Calculated properties

We ran r2SCAN+rVV10 on Ba2PH in P2_1/c, no. 14 and found that its C46 is -2.7 GPa.

When ZrSSe in P3m1, no. 156 is calculated with rev-vdW-DF2, the calculated band-gap energy is 0.52 eV. In experiments on ZrSSe (alloy, P-3m1), the band gap is 1.32 eV (optical absorption).